Computed values

At the r²SCAN level, hexagonal Ge2LaYZn2 (P63/mmc, no. 194) shows a highest phonon energy ħω_max of 29 meV.

According to rVV10, monoclinic C24H16S2 (P21, no. 4) (1 GPa) has a unit-cell parameter a of 10.41 Å, a b-axis length of 7.281 Å, a cell parameter along the c axis of 11.27 Å, a theoretical density of 1.548 g/cm³, an average nearest-neighbor distance ⟨dNN⟩ of 1.210 Å and a shortest S nearest-neighbour distance of 1.743 Å. In experiments on C24H16S2 (P21), a = 11.686, b = 7.737, c = 10.674 Å (single crystal, 293 K, single-crystal X-ray diffraction, on the paper's own axes).

At the r2SCAN+rVV10 level, a nanosheet of monoclinic S2Se4Sn2Zr (C2/m, no. 12) (2-layer slab) shows a surface electron affinity χ of 5.6 eV.

According to PET-OMat-S (machine-learned potential), tetragonal MnPt7 (I4/mmm, no. 139) has a cell volume per atom of 15 Å³/atom.

According to r²SCAN, AlVO4 (P-1) has a centre of the most intense infrared absorption band of 732 cm⁻¹, an integrated molar absorption coefficient of the strongest IR band of 772 km/mol, a sum of IR intensities of 5941 km/mol and a maximum polar LO phonon wavenumber of 1084 cm⁻¹.

At the GGA-PBEsol level, rhombohedral BiCd2O6Sc (R3, no. 146) (remark: without LO-TO splitting) shows a highest optical phonon frequency at Γ of 632 cm⁻¹.

At the r²SCAN level, Gd2W3O12 (Pbcn) shows a net spin moment of 0.0 Bohr magnetons per atom.

According to HSE06+D3, fcc HRu has a calculated VBM–CBM gap of 0.0 eV.

According to r²SCAN, orthorhombic Cu5PdY6 (Cmmm, no. 65) has an orbital-resolved DOS at EF for Y 4d (eV⁻¹ per Y atom) of 0.73, an orbital-resolved DOS at EF for Pd 4d (eV⁻¹ per Pd atom) of 0.16 and an orbital-resolved DOS at EF for Cu 3d (eV⁻¹ per Cu atom) of 0.10.

According to BEEF-vdW, MoB-type BW has a ΔEf of -0.4 eV atom⁻¹. In the lab, it shows a formation enthalpy of -63 kJ/mol (α, tetragonal Bg α-MoB-type, 298 K).

According to HSE, Ni4AgGa (Cmmm) has a GH of 48.38 GPa, an E_VRH of 132.6 GPa, a polycrystalline Poisson's ratio ν (Hill average) of 0.370, a longitudinal wave speed cL in a polycrystal of 4.988 km/s, a polycrystalline transverse sound velocity of 2.263 km/s and a Debye temperature from elastic constants of 331.0 K.

According to r2SCAN with spin–orbit coupling, free holes in sulvanite-type Cu3Te4V (remark: The undoped crystal's own electrons and holes change the coefficient by 10 μV/K or more up to 10¹⁸ per cm³ at 600 K and up to 10¹⁹ at 900 K, and the second set's often at heavier doping and lower temperature too. Those values hang on the gap, and on giving electrons and holes the same relaxation time. r2SCAN usually makes a gap too narrow. HSE06 gives these bands a gap of 1.00 eV) has a S (300 K, doping 1e+18 cm⁻³) of 458 μV/K, a S (300 K, doping 1e+19 cm⁻³) of 265 μV/K, a S (300 K, doping 1e+20 cm⁻³) of 107 μV/K and a S (300 K, doping 1e+21 cm⁻³) of 44 μV/K.

According to r²SCAN, tetragonal LaPd5Si2Y (P4/mmm, no. 123) has a calculated VBM–CBM gap of 0.0 eV.

At the r2SCAN+rVV10 level, monoclinic K3PaPu2Se6 (C2/m, no. 12) shows a calculated Eg^SOC of 0.00 eV.

According to HSE, orthorhombic FIn (Pnma, no. 62) has a calculated VBM–CBM gap of 0.0 eV.

At the HSE level, tetragonal F8K2PaTl (I-4m2, no. 119) shows a calculated minimum vertical gap between the valence and conduction bands of 4.54 eV, a calculated Eg^SOC of 4.30 eV and a calculated Eg^dir (with SOC) of 4.33 eV.